ZnAlSbTe (space group R3m, No. 160), fluorine atom occupying a tellurium lattice site (FTe) by r²SCAN+rVV10 with HSE06 band edges => zero-phonon line for hole capture in charge state -3 1.73 eV, reorganization energy for hole capture by the q = -3 defect 0.24 eV, mean phonon energy ħω for hole capture at q = -3 24 meV, lower bound on the Huang–Rhys factor S for hole capture in charge state -3 10.2, classical barrier ΔEb for non-radiative hole capture in the -3 charge state 2.27 eV, peak emission energy Eem for hole capture at charge -3 (if radiative) 1.49 eV
ordered Mg0.5Zn0.5O (space group R-3m, No. 166) by r2SCAN => Zn quadrupolar coupling constant CQ (absolute value) 1.08 MHz, highest pure quadrupole resonance frequency of zinc 0.323 MHz, electric field gradient Vzz at O -0.041 ×10²¹ V/m², EFG asymmetry parameter η at the O site 0.00, O quadrupolar coupling constant CQ (absolute value) 0.025 MHz, highest pure quadrupole resonance frequency of oxygen 0.008 MHz
NaOsAsO6 (space group C2, No. 5) by r²SCAN shifted to the HSE06 gap => computed absorption edge offset above Eg 0.04 eV, direct optical absorption onset E_onset at 10 μm⁻¹ 1.93 eV, direct optical absorption coefficient α at λ = 589 nm 38 per μm, η_max of an ideal 0.5 μm thick solar cell (direct transitions only) 23.8 %
Sc2ZrIn (space group I-4m2, No. 119) by r2SCAN => computed electronic band gap 0.00 eV
Sr7Ga16CrTe16Se16 (space group P2, No. 3) by r2SCAN (remark: the magnetic order is undecided) => magnetization M 0.07 μ_B/atom
LaRh2SbP (space group P4/nmm, No. 129) by r2SCAN => V/N 19.4 A^3/atom
Ca2Ni3CuSb4 (space group P-4m2) by r2SCAN => L* 64, a* value 9, CIE b* -9, colour coordinate C* (CIELAB) 13
LiCuMn5Te8 (space group P-42m), anion: Te by r2SCAN => hydrolysis energy (forming H2Te) -0.01 eV per H₂O
YWFe11 (space group Imm2, No. 44) by r2SCAN => NN Fe–Fe separation 2.38 angstrom, W–Fe nearest-neighbor distance 2.39 angstrom, Y–Fe nearest-neighbor distance 3.00 angstrom
ordered Na0.2Li0.8F (space group R-3m, No. 166) by r2SCAN => formation enthalpy -3.12 eV per atom
4H-GaSe, under uniaxial strain of +1% in the [11-20] direction by rVV10 (remark: without LO-TO splitting) => highest optical phonon frequency at Γ 286 cm-1; vs measured: unstrained GaSe (P-6m2): highest zone-centre phonon 306 cm⁻¹ (Raman)
Ni12Pt3Cu (space group P4/mmm) by r²SCAN with spin–orbit coupling => orbital magnetic moment of copper with spins along c 0.005 Bohr magnetons, orbital moment per Cu atom (M ∥ a) 0.005 Bohr magnetons
alpha-Y2Si2O7, strontium atom occupying an yttrium lattice site (SrY) by r²SCAN, against HSE06's band edges => acceptor CTL w.r.t. VBM 1.35 eV, deepest defect level measured from the nearest band edge 1.35 eV
SrCa2P2 (space group P-3m1, No. 164), lithium atom occupying a calcium lattice site (LiCa), in the growth environment that most promotes this defect by r²SCAN+rVV10 with HSE06 band edges => midgap formation energy 0.76 eV
HgMg2ZnSeTe3 (space group Amm2) by DSH => computed minimum direct band gap 1.672 eV
KBePO4 (space group Pna21, No. 33), at T = 300 K by r2SCAN => intragrain lattice thermal conductivity along a for a grain size of 100 nm 0.88 W/mK
ScY6GaN8 (space group P3m1, No. 156) by PBEsol => reciprocal of the direction-averaged inverse hole effective mass 0.306 m0, median energy of optical transitions 5.050 eV
MgIn3Ga (space group P-1, No. 2) by r2SCAN => bandwidth of hyperbolic dispersion 0.00 eV, average interband ε₂ between 800 and 2500 nm 92
GeTeS (space group P-1) by r²SCAN+rVV10 => density 4.39 g cm⁻³, energy relative to competing phases 0 meV atom⁻¹, cohesion energy 3.44 eV per atom; vs measured: GeTeS (α): density 5.1 g/cm³
Sc2PO (space group R-3m) by r2SCAN => bandwidth of hyperbolic dispersion 0.00 eV, average interband ε₂ between 800 and 2500 nm 10
F-43m CdS (110) on top of F-43m InSb (110) by r²SCAN+rVV10 with HSE06 band edges => VBO (film relative to the substrate) -1.59 eV, CBO (film relative to the substrate) 0.304 eV
pyrite CoS2 (210) by r²SCAN+rVV10 => surface formation energy 1.11 J/m2
Sc2BiTe (space group R3m) by r²SCAN+rVV10 => N(EF) including spin-orbit coupling 0.48 per eV per atom
MgZn4Te5 (space group P3m1), In on Mg's site by r²SCAN+rVV10, against HSE06's band edges => donor ionization energy 0.64 eV, acceptor CTL w.r.t. VBM 1.65 eV, deepest defect level measured from the nearest band edge 0.64 eV
ScRhInAl4 (space group P4/mmm) by PBEsol (remark: without LO-TO splitting) => highest optical phonon frequency at Γ 362 cm-1
beta-NbO(PO4) (space group Pnma, No. 62) by r²SCAN (on a learned potential's structures, which DFT didn't relax again where its forces were small, with any size correction from that potential's own relaxations) => 3D O vacancy migration barrier 2.38 eV
KPu(PO4)2 (space group C2/m, No. 12) by r²SCAN shifted to the HSE06 gap => refractive index n (λ → ∞) 1.87, optical dielectric constant 3.51, real part of the complex refractive index at 589 nm 2.07, long-wavelength refractive-index anisotropy 0.070, optical birefringence at 589 nm 0.209, direct optical absorption onset E_onset at 1 μm⁻¹ 2.25 eV
BaAu2GeSe2S2 (space group C2, No. 5), at T = 600 K by r²SCAN+rVV10 => phononic part of the thermal conductivity for heat flow along the crystallographic a axis 0.67 W/mK, lattice thermal conductivity along the b axis 0.30 W/mK, lattice thermal conductivity along the c axis 0.91 W/mK
NbOI3 (space group C2, No. 5), hole-type charge carriers by r²SCAN with spin–orbit coupling (remark: The undoped crystal's own electrons and holes change the coefficient by 10 μV/K or more up to 10¹⁹ per cm³ at 900 K, and the second set's often at heavier doping and lower temperature too. Those values hang on the gap, and on giving electrons and holes the same relaxation time. r2SCAN usually makes a gap too narrow. HSE06 gives these bands a gap of 1.42 eV) => peak τ-scaled power factor σS²/τ at 300 K 14 ×10¹⁰ W/(m K² s), peak τ-scaled power factor σS²/τ at 600 K 22 ×10¹⁰ W/(m K² s), peak τ-scaled power factor σS²/τ at 900 K 28 ×10¹⁰ W/(m K² s)
Pnma GeSe (001) on a P-4m2 CdZnTe2 (100) [zincblende (110)] substrate by r²SCAN+rVV10 => ideal work of separation 0.26 J/m2, closest atomic contact across the interface 2.48 angstrom, interfacial dipole shift -0.02 eV
Ca3Sn2O7 (space group Cmcm, No. 63) by HSE06 => optical dielectric constant 3.56, refractive index n 1.89, birefringence 0.027, sub-bandgap reflectance 0.094, electronic contribution to the polarizability 17.3 Å³ per formula unit
YScAg2Ge2 (space group P3m1, No. 156) by r2SCAN => n(Ge 4s) per atom summed over filled states 1.5, EF-referenced center of mass of the occupied Ge 4s partial DOS -9.26 eV, n(Ge 4p) per atom summed over filled states 3.4, EF-referenced center of mass of the occupied Ge 4p partial DOS -3.02 eV